Simulation summary

r2SCAN with spin–orbit coupling gives conduction electrons in ZrSiSe (zirconium silicon selenide) (space group P4/nmm) (remark: The undoped crystal's own electrons and holes change the coefficient by 10 μV/K or more up to 10²⁰ per cm³ at 300 K, up to 10²¹ at 600 K and up to 10²¹ at 900 K, and the second set's often at heavier doping and lower temperature too. Those values, of which some even have their sign reversed, hang on the overlap, and on giving electrons and holes the same relaxation time. r2SCAN can close a real gap. HSE06 gives these bands no gap) a thermopower at 900 K for a doping level of 1e+18 cm⁻³ of 15 uV/K, a thermopower at 900 K for a doping level of 1e+19 cm⁻³ of 14 uV/K and a thermopower at 900 K for a doping level of 1e+21 cm⁻³ of -54 uV/K.

r2SCANh gives Zn15PdO16 (space group Cm) a cell volume per atom of 11.9 Å³/atom.

r2SCAN+rVV10 predicts that AuTeI3 (space group P1) has a shortest Au–I distance of 2.57 Å, a shortest Te–I distance of 2.80 Å and a shortest Te–Te bond length of 2.92 Å.

r2SCAN+rVV10 predicts that TaTe2 (space group C2/m) has a second-order elastic constant C11 of 82.3 GPa, a second-order elastic constant C12 of 23.7 GPa, a second-order elastic constant C13 of 21.5 GPa, a second-order elastic constant C22 of 144 GPa, a second-order elastic constant C23 of 8.7 GPa and a second-order elastic constant C33 of 34.0 GPa.

r2SCAN gives WFe4Ge (space group Imma) a cell volume per atom of 12.7 Å³/atom.

r2SCAN gives the (101) facet of Sr2GaTaO6 (strontium gallium tantalate) (space group I4/m) (a half-occupied layer of Ga termination above O) an occupied surface-state energy referenced to the valence band top of 0.21 eV, a surface LUMO depth below the bulk conduction band minimum of 1.42 eV and a mean in-plane tensile surface stress of -1.8 N/m.

r2SCAN gives CsEu(CO3)2 (space group C2/c) a hole eff. mass (9° from a) of 2.6 m₀, a hole eff. mass (b direction) of 6.9 m₀ and a m* of holes at 9° from the normal to (001) of 7.8 m₀.

r2SCAN+rVV10 predicts that Cd3Ga2Cl8 (space group C2/m) has a calculated smallest valence-to-conduction band separation at the same k-point of 3.23 eV.

r2SCAN+rVV10 with HSE06 band edges gives an interstitial H atom (H_i) in Hf2TeS6 (space group C2/m) (under the most favorable growth conditions for the defect) a defect formation energy E^f for a mid-gap Fermi level of 0.90 eV.

r2SCAN's bands fitted to HSE06's (with spin-orbit coupling) predicts that 1T-SnSe2 (space group P-3m1) (temperature: 600, bands: hse06, doping: 19) has a band gap Eg used in the calculation (HSE06 including spin–orbit interaction, overlap counted as negative) of 1.07 eV.

PBEsol predicts that KLaIn2I6 (space group R3) has an enthalpy of formation of -1.22 eV atom⁻¹.

r2SCAN gives Tm2Be2O5 (space group P-1) a density ρ of 6.73 g/cm^3 and a formation energy ΔEcp relative to the most competing phases of 105 meV per atom.

r2SCAN gives PdAg2 (space group C2/m) a volume-normalised absorption cross-section of a small spherical particle in water over 400–700 nm of 24 μm²/μm³ and a volume-normalised absorption cross-section of a small spherical particle in water over 700–1350 nm of 5.8 μm²/μm³.

PET-MAD-S 1.6 (machine-learned potential) gives In6AlAs6P (space group R3m) a G_Hill of 26.86 GPa, an E_VRH of 69.96 GPa, an elastic stiffness constant C11 of 100.5 GPa, an elastic stiffness constant C12 of 41.55 GPa, an elastic stiffness constant C13 of 33.55 GPa and an elastic stiffness constant C33 of 112.6 GPa.

r2SCAN+rVV10 predicts that Fr3TlAs2 (space group Ibam) has a Tl 6s PDOS per atom integrated over occupied states of 1.3, a mean energy of the filled thallium 6s states measured from the valence band edge of -5.94 eV, a Tl 6p PDOS per atom integrated over occupied states of 1.8, an As 4s PDOS per atom integrated over occupied states of 1.7, a mean energy of the filled arsenic 4s states measured from the valence band edge of -9.36 eV and an As 4p PDOS per atom integrated over occupied states of 4.2.

In experiments on BaAl2O4 (P6322), the volume is 14.88 Å³/atom (diffraction). r2SCAN gives BaAl2O4 (space group I41/a) a cell volume per atom of 13.2 Å³/atom.